At the r2SCAN meta-GGA level, Cu3Au (space group Pmmn) shows a cell volume per atom of 13.0 Å³ per atom. In the lab, Cu3Au (Pm-3m) shows a volume of 13.08 Å³/atom (diffraction).

According to HSE06+SOC, mobile electrons in hexagonal yttrium oxysulphide (space group P3̄m1) has a largest ratio of power factor to scattering time at 600 K with a thermopower of at least 100 μV/K in magnitude of 22 ×10¹⁰ W/(m K² s).

According to r2SCAN meta-GGA, Ba3Hf2O7 (space group I4/mmm) (at 300 K) has a κph ∥ a of 5.1 W/m·K, a lattice thermal conductivity along the b axis of 5.1 W/m·K and a lattice thermal conductivity along [001] of 2.7 W/m·K.

According to r2SCAN meta-GGA, HfNi₆Ga (space group P4/mmm) has a real relative permittivity (n² − k²) at 633 nm of -8.2 and an imaginary part of the relative permittivity at 633 nm of 35.

At the r2SCAN meta-GGA level, Sr₂Au₃Ga₄Si₂ (space group Cmmm) shows an imaginary part of the interband dielectric function at 3 eV of 12 and an imaginary part of the interband dielectric function at 5 eV of 5.6.

According to r2SCAN+rVV10, La₃Cu₃Bi₄ (space group I4̄3d) has a calculated density of 9.52 g/cm3, a decomposition energy (negative if stable) of 8 meV/atom and a cohesive energy of 4.31 eV per atom.

At the r2SCAN meta-GGA level, Ag₅AtF₄ (space group C2/m) shows an Ag 4d partial density of states at the Fermi level per eV per Ag atom of 0.008, an At 6p partial density of states at the Fermi level per eV per At atom of 0.11 and a F 2p partial density of states at the Fermi level per eV per F atom of 0.002.

At the r2SCAN meta-GGA level, CeIrH₃ (space group Cmcm) shows a R(450 nm) of 35 %, a R(550 nm) of 41 %, a R(633 nm) of 49 % and a R(650 nm) of 50 %.

According to r2SCAN meta-GGA, RhPdZnAl (space group P4mm) (+3% uniaxial strain along [110], other dimensions held) has an electronic density of states near the Fermi level (within about 0.2 eV) of 0.283 states/eV per atom, an average electron speed at the Fermi level of 6.407 10⁵ m/s, an elastic strain energy of 11.24 meV/atom and a uniaxial stress (+ tensile, − compressive) of 8.395 GPa.

According to r2SCAN meta-GGA, ordered SrPd₂Ga₁.₅Al₀.₅ (space group P4̄m2) has a real relative permittivity (n² − k²) at 633 nm of -12 and an imaginary part of the relative permittivity at 633 nm of 11.

According to r2SCAN+rVV10, Rb₃ZnBr₆ (space group Cmc2₁) has an electronic DOS at the Fermi energy of 0.055 per eV per atom.

According to r2SCAN meta-GGA, GdTaC2 (space group R-3m) has a Gd 5d partial density of states at the Fermi level per eV per Gd atom of 0.084, a Gd 4f partial density of states at the Fermi level per eV per Gd atom of 0.030, a Ta 5d partial density of states at the Fermi level per eV per Ta atom of 0.099 and a C 2p partial density of states at the Fermi level per eV per C atom of 0.18.